First-principles data

With r²SCAN+rVV10, we obtain for a-Ge$_{10}$Se$_{57}$S$_{33}$ (at.%) (remark: a learned potential made the glass) a density ρ of 3.55 g/cc.
With DFT (r2SCAN), we obtain for triclinic Mg$_{3}$In$_{2}$Sn$_{6}$ (P$\bar{1}$) a shear modulus G of 6.5 GPa, a Young modulus of 18.5 GPa, a Poisson's ratio (μ) of 0.43, a density ρ of 6.00 g/cc, a bulk modulus of 39.5 GPa and an elastic anisotropy (universal index) of 2.2.
With DFT (r2SCAN), we obtain for orthorhombic DyCoSn (Pnma) (remark: metallic, and in good metals electrons carry most of the heat) a bulk/shear modulus ratio of 1.57, a longitudinal elastic wave velocity (v$_{l}$) of 4.01 km/s, a transverse sound velocity of 2.36 km/s, an average speed of sound of 2.61 km/s, a Θ$_{D}$ of 282 K and an amorphous limit of the lattice thermal conductivity of 0.64 W/mK.
Calculations on triclinic K$_{3}$H$_{3}$BrCl$_{2}$I$_{3}$ (P1) with DFT (r2SCAN) yield an atomic volume of 37.7 Å³/atom.
Calculations on orthorhombic ordered Sr$_{0.5}$Ca$_{1.5}$Ge (Pmc2$_{1}$) with DFT (r2SCAN) yield a bulk/shear modulus ratio of 1.59, a longitudinal elastic wave velocity (v$_{l}$) of 4.53 km/s, a transverse sound velocity of 2.65 km/s, an average speed of sound of 2.94 km/s, a Θ$_{D}$ of 284 K and an amorphous limit of the lattice thermal conductivity of 0.58 W/mK.
Calculations on orthorhombic Ba$_{2}$SnSb$_{2}$ (Cmc2$_{1}$) with r²SCAN+rVV10 shifted to the HSE06 gap yield a refractive index at 589 nm for light polarized along a of 4.00, an index of refraction for b-polarized light (589 nm) of 3.87 and an index of refraction along c at a wavelength of 589 nm of 4.14.
Calculations on CaCu2GeSe4 (I-42m) with DFT (r2SCAN) yield a compression modulus of 54 GPa.
Calculations on SrLaS2F (P4/nmm) with DFT (r2SCAN) yield an in-plane (ab) electron effective mass of 0.33 m0.
With r²SCAN+SOC, we obtain for electrons in Sr2VN3 (Cmce) a thermoelectric power (TEP) at 300 K with doping of 1e+18 per cubic centimetre of -510 uV/K, a thermoelectric power (TEP) at 300 K with doping of 1e+19 per cubic centimetre of -314 uV/K, a thermoelectric power (TEP) at 300 K with doping of 1e+20 per cubic centimetre of -140 uV/K and a thermoelectric power (TEP) at 300 K with doping of 1e+21 per cubic centimetre of -38 uV/K.
Calculations on Zr5Si3 on Si(110), with segregated La with r²SCAN with HSE06 band edges (remark: this method failed its lab check) yield a barrier height Φ$_{Bn}$ of 0.37 eV and a barrier height Φ$_{Bp}$ of 0.75 eV.
With DFT (r2SCAN), we obtain for sulphohalite (Na$_{6}$(SO$_{4}$)$_{2}$ClF) a formation energy of -2.10 eV/atom.
Calculations on orthorhombic BaNiO₂ (Cmcm) with DFT (PBEsol) (remark: doubtful) yield an average electron effective mass of 1.53 m0.
Calculations on alpha-iron disilicide with DFT (r2SCAN) yield a compression modulus of 197 GPa. Experiment gives it a bulk modulus of 182 GPa (α).
Calculations on Ti4NiAl (I422) with DFT (PBEsol) yield an average DOS within approximately ±0.2 eV of the Fermi level of 1.423 states/eV per atom, a Voigt–Reuss–Hill shear modulus of 17.88 GPa, an isotropic Young's modulus in the Voigt–Reuss–Hill (VRH) scheme of 51.29 GPa, an elastic stiffness coefficient c$_{11}$ of 153.0 GPa, an elastic stiffness coefficient c$_{12}$ of 119.7 GPa and an elastic stiffness coefficient c$_{13}$ of 115.1 GPa.
Calculations on orthorhombic FeOCl (iron oxychloride) (Pmmn) (temperature: 600 K) with r²SCAN+U+rVV10 yield a cutoff frequency for 50% of the phonon heat transport in 100 nm grains of 86 cm-1 and a cutoff frequency for 90% of the phonon heat transport in 100 nm grains of 349 cm-1.
Calculations on monoclinic Ca$_{4}$PtZn (C2/c) with DFT (r2SCAN) yield a computed energy gap of 0.00 eV.
Calculations on tetragonal LaIrPtGa$_{2}$ (P4/nmm) with DFT (r2SCAN) yield a n(Pt 5d) per atom summed over filled states of 8.9, an occupied Pt 5d band center relative to the Fermi level of -3.65 eV, a n(Ga 4s) per atom summed over filled states of 1.1, an occupied Ga 4s band center relative to the Fermi level of -6.95 eV, a n(Ga 4p) per atom summed over filled states of 2.1 and an occupied Ga 4p band center relative to the Fermi level of -3.34 eV.
Calculations on AgC2N3 (Cmcm) with EV93 yield an average electron effective mass of 0.53 m0.
Calculations on trigonal SrSbAsO$_{6}$ (P312) with DFT (r2SCAN) yield a maximum longitudinal piezoelectric stress coefficient of 0.23 C m⁻², a longitudinal d$_{max}$ of 1.9 pC/N, a max. shear d coefficient of 4.2 pC/N, a magnitude of the hydrostatic piezoelectric coefficient d$_{h}$ of 0.0 pC/N, an effective g$_{33}$ along the optimum direction of 20.4 mV m/N and a maximum thickness-mode electromechanical coupling coefficient k_t² of 0.2 %.
With DFT (r2SCAN), we obtain for trigonal Ba$_{2}$MgF$_{6}$ (P$\bar{3}$m1) (temperature: 300 K) a lattice thermal conductivity κ$_{L}$ in the a direction of 2.1 W/mK, a κ$_{lat}$ (b axis) of 2.1 W/mK and a c-axis lattice thermal conductivity of 2.4 W/mK.
Calculations on a (110)-oriented cubic Cs$_{2}$RbScF$_{6}$ surface (Fm$\bar{3}$m) (13.2 Å thick) with SevenNet-0 (machine-learned potential) yield a surface formation energy of 0.28 J/m².
With DFT (r2SCAN), we obtain for monoclinic Ni$_{8}$GaGe$_{2}$ (C2/m) an energy width ΔE of the hyperbolic window of 0.00 eV and an interband ε$_{2}$ averaged over 800–2500 nm of 40.
With HSE06+BSE, we obtain for hexagonal H (hydrogen) (P6$_{3}$/mmc) a lowest direct exciton binding energy of 2.944 eV, an optical gap (lowest bright exciton) of 7.073 eV and a refractive index at 589 nm including excitonic effects of 1.403. Measurements on H2 (solid, P63/mmc) find a refractive index of 1.13 (at 514 nm, 4.4 K, parahydrogen).
With mBEEF, we obtain for tetragonal In$_{2}$SiS (I$\bar{4}$2d) an atomic volume of 27.4 Å³/atom.
With hybrid DFT (HSE06), we obtain for tetragonal Zr$_{8}$Ge$_{7}$SiO$_{32}$ (I$\bar{4}$) a computed energy gap of 5.84 eV.
Calculations on C15H11FO (Cc) with r²SCAN+rVV10 yield a n(F 2p) per atom summed over filled states of 5.3 and a F 2p-band center vs. VBM (occupied states) of -6.07 eV.
With DFT (r2SCAN), we obtain for orthorhombic HfAl$_{4}$ (Cmcm) (NM calculation) a formation energy of -0.31 eV/atom.
Calculations on BaHgSnS4 (Ama2) with GW (G0W0@r²SCAN) yield a computed energy gap of 3.22 eV. Measurements on it find a band gap of 2.77 eV (powder).
Calculations on tetragonal Cr$_{3}$B$_{2}$ (P4/mbm) with DFT (r2SCAN) yield a computed energy gap of 0.00 eV. When Cr3B2 (phase not stated) is measured, the band gap is 0 eV (metallic, no gap).
Calculations on monoclinic Tl$_{2}$HfSi$_{2}$O$_{7}$ (P2$_{1}$/m) with r²SCAN shifted to the HSE06 gap yield a refractive index n at 20° from [100] (λ = 589 nm) of 1.96, an index of refraction for b-polarized light (589 nm) of 2.03 and an index of refraction at 589 nm for light polarized 38° from the c-axis of 2.05.
With r²SCAN+rVV10, we obtain for Ag4Cl5 (P-1) an Ag 4d PDOS at E$_{F}$ (states/eV/Ag atom) of 0.56 and a Cl 3p PDOS at E$_{F}$ (states/eV/Cl atom) of 0.55.
With DFT (r2SCAN), we obtain for orthorhombic Y$_{5}$ThCo$_{3}$C$_{6}$ (Imm2) a density ρ of 6.32 g/cc, a signed distance to the hull of all other phases (positive above) of 85 meV/atom, a cohesive energy of 6.08 eV/atom and a density of states at the Fermi energy of 0.46 per eV per atom.